Simulation summary

PBEsol predicts that CrB-type ScSi [Cmcm] has a lattice constant b of 9.823 Å and a length of lattice vector c of 3.640 Å. Experimentally, it has a = 3.988, b = 9.882, c = 3.659 Å (powder, experimental cell quoted from ICSD 42946, on the paper's own axes).